{"compound": "Ca2Ni4AlSn3", "space_group": "P-4m2", "method": "r²SCAN", "principal EFG component Vzz at the Ca site [×10²¹ V/m²]": 0.72, "asymmetry parameter of the electric field gradient at Ca": 0.56, "Ca quadrupolar coupling magnitude [MHz]": 0.709, "highest ν_NQR(Ca) [MHz]": 0.147, "principal EFG component Vzz at the Al site [×10²¹ V/m²]": -0.78, "asymmetry parameter of the electric field gradient at Al": 0.00}
{"compound": "UIn3Sc2Te6", "space_group": "C2/m, monoclinic", "method": "r2SCAN+rVV10", "spontaneous magnetization [T]": 0.092, "spin polarisation at the Fermi level [%]": 72}
{"compound": "Cu7Hg3", "space_group": "C2/m, monoclinic", "system": "-1.5% uniaxial strain along [001]", "method": "PET-OMAD-S (machine-learned potential)", "volume per atom [A^3/atom]": 13.9}
{"compound": "magnesium oxide (MgO)", "space_group": "P4_2/mnm, tetragonal", "system": "-1.5% uniaxial strain along [110]", "method": "PBEsol", "remark": "without LO-TO splitting", "highest-frequency Γ mode without LO–TO splitting [cm^-1]": 607, "measured": "unstrained MgO (rocksalt, Fm-3m): highest zone-centre phonon = 396 cm⁻¹ (single crystal, 300 K, infrared spectroscopic ellipsometry)"}
{"compound": "Bi2Co2Zr5", "space_group": "Cmce, orthorhombic", "method": "r²SCAN", "largest sphere-integrated spin magnetic moment [Bohr magnetons]": 0.63, "altermagnetic stabilisation energy, min E_other − min EAM [meV per magnetic atom]": -0.1}
{"compound": "Cu4PdPa", "space_group": "F-43m, cubic", "method": "r²SCAN", "average QTAIM atomic volume of Pa [Å3]": 19.0, "average QTAIM atomic volume of Pd [Å3]": 18.1, "average QTAIM atomic volume of Cu [Å3]": 12.4}
{"compound": "AGGS (AgGaGeS4)", "space_group": "I-4, tetragonal", "method": "r²SCAN", "hydrostatic pressure coefficient of the energy gap [meV/GPa]": 55.4, "theoretical volumetric deformation potential of the energy gap [eV]": -2.21, "bulk modulus B [GPa]": 39.8}
{"compound": "Y2SrS4", "space_group": "Pnma, orthorhombic", "system": "conduction-band electrons", "method": "HSE06+SOC", "maximum PF/τ at 300 K [×10¹⁰ W/(m K² s)]": 3.6, "maximum PF/τ at 600 K [×10¹⁰ W/(m K² s)]": 9.9, "maximum PF/τ at 900 K [×10¹⁰ W/(m K² s)]": 17}
{"compound": "Ca2HgPb", "space_group": "Fm-3m", "system": "on the lattice of Ca2HgGe", "method": "HSE06", "softest optical mode frequency at q = 0 (negative if unstable) [cm^-1]": 64.26}
{"compound": "monoclinic hafnium oxide", "system": "magnesium–scandium defect pair (Mg_Hf–Sc_Hf)", "method": "r²SCAN", "complex binding energy ((Mg_Hf-Sc_Hf)′ from Mg_Hf^× + Sc_Hf′, positive means attraction) [eV]": 0.28, "complex binding energy ((Mg_Hf-Sc_Hf)′′′ from Mg_Hf′′ + Sc_Hf′, positive means attraction) [eV]": -0.35}
{"compound": "InSc4N3", "space_group": "P6_3/mmc, hexagonal", "method": "r²SCAN", "Sc 3d orbital occupancy per atom": 1.5, "DOS-weighted average of E − EF over occupied Sc 3d states [eV]": -3.23, "In 5s orbital occupancy per atom": 1.2, "DOS-weighted average of E − EF over occupied In 5s states [eV]": -5.26, "In 5p orbital occupancy per atom": 2.3, "DOS-weighted average of E − EF over occupied In 5p states [eV]": -2.37}
{"compound": "Cs2NaYbBr6", "space_group": "Fm-3m", "method": "r2SCAN+rVV10", "E above hull [meV atom⁻¹]": 0.0, "cohesive energy per atom [eV/atom]": 3.38, "D_calc [g/cc]": 4.51, "ΔEf with SOC [eV/atom]": -2.006}
{"compound": "Bi2Eu3S4F4 (1 0 1) surface", "space_group": "I4/mmm, tetragonal", "system": "top layer F, then Eu and S", "method": "r2SCAN+rVV10", "μ_loc (topmost Eu atoms) [Bohr magnetons]": 6.62}
{"compound": "GaIr5Ti4", "space_group": "P4/mmm, tetragonal", "method": "r²SCAN", "volume-normalized absorption cross section of a small nanosphere in water (400–700 nm) [μm²/μm³]": 8.9, "volume-normalized absorption cross section of a small nanosphere in water (700–1350 nm) [μm²/μm³]": 5.1}
{"compound": "AlAg5", "space_group": "P2/m, monoclinic", "method": "r²SCAN", "ε1 at 633 nm": -18, "Im(ε) at 633 nm": 8.1}
{"compound": "non-crystalline Si–Te–Se (47 at.% Si, 27 at.% Te and 26 at.% Se)", "method": "r2SCAN+rVV10", "remark": "a learned potential made the glass; this method failed its lab check; its conductivities tend to be low", "harmonic (Allen-Feldman) thermal conductivity at 100 K [W/m·K]": 0.127, "harmonic (Allen-Feldman) thermal conductivity at 150 K [W/m·K]": 0.140, "harmonic (Allen-Feldman) thermal conductivity at 200 K [W/m·K]": 0.148, "harmonic (Allen-Feldman) thermal conductivity at 250 K [W/m·K]": 0.152, "harmonic (Allen-Feldman) thermal conductivity at 400 K [W/m·K]": 0.158, "harmonic (Allen-Feldman) thermal conductivity at 500 K [W/m·K]": 0.159}
{"compound": "Ce2MnO2Te2", "space_group": "C2/m", "method": "r²SCAN", "principal EFG component Vzz at the Mn site [×10²¹ V/m²]": -8.07, "asymmetry parameter of the electric field gradient at Mn": 0.08, "Mn quadrupolar coupling magnitude [MHz]": 64.4, "highest ν_NQR(Mn) [MHz]": 19.3, "principal EFG component Vzz at the O site [×10²¹ V/m²]": 2.18, "asymmetry parameter of the electric field gradient at O": 0.11}
{"compound": "C9H8MnO8", "space_group": "P-1, triclinic", "method": "r2SCAN+rVV10", "elastic stiffness constant C24 [GPa]": 13.5, "elastic stiffness constant C25 [GPa]": 3.4, "elastic stiffness constant C26 [GPa]": -3.6, "elastic stiffness constant C34 [GPa]": 5.3, "elastic stiffness constant C35 [GPa]": 4.9, "elastic stiffness constant C36 [GPa]": -3.0}
{"compound": "Rb2CrF5", "space_group": "P4/mmm", "system": "neutral F vacancy (5-fold site), 32-atom cell", "method": "r²SCAN", "total magnetic moment per cell [Bohr magnetons]": 1, "max. atomic spin moment ms [Bohr magnetons]": 3.069}
{"compound": "AlRu2Y2", "space_group": "Immm, orthorhombic", "method": "r²SCAN", "E_f [eV/atom]": -0.51}
{"compound": "Na2AgAs", "space_group": "Cmcm", "method": "r2SCAN+SOC", "remark": "The undoped crystal's own electrons and holes change the coefficient by 10 μV/K or more up to 10¹⁸ per cm³ at 900 K, and the second set's often at heavier doping and lower temperature too. Those values hang on the gap, and on giving electrons and holes the same relaxation time. r2SCAN usually makes a gap too narrow. HSE06 gives these bands a gap of 1.22 eV", "a-axis electrical conductivity per relaxation time σ/τ of the undoped material at 600 K [×10¹⁸ per Ω m s]": 0.00024, "a-axis electrical conductivity per relaxation time σ/τ of the undoped material at 900 K [×10¹⁸ per Ω m s]": 0.012, "intrinsic σ/τ along b at 600 K [×10¹⁸ per Ω m s]": 0.00020, "intrinsic σ/τ along b at 900 K [×10¹⁸ per Ω m s]": 0.012, "relaxation-time-normalized electrical conductivity of the undoped crystal parallel to the c axis at 600 K [×10¹⁸ per Ω m s]": 0.0011, "relaxation-time-normalized electrical conductivity of the undoped crystal parallel to the c axis at 900 K [×10¹⁸ per Ω m s]": 0.055}
{"compound": "InAlP2", "space_group": "Pna21", "method": "r²SCAN", "D_calc [g/cc]": 3.69, "E_hull (compound itself excluded from the hull) [meV atom⁻¹]": 3, "cohesive energy per atom [eV/atom]": 3.76}
{"compound": "CuSbS3", "space_group": "Cc, monoclinic", "method": "r2SCAN+rVV10", "volume per atom [A^3/atom]": 22.6}
{"compound": "Ac2YTl3Te6", "space_group": "C2/m", "system": "-1% biaxial strain in the (010) plane", "method": "PBEsol", "softest optical mode frequency at q = 0 (negative if unstable) [cm^-1]": 32.81}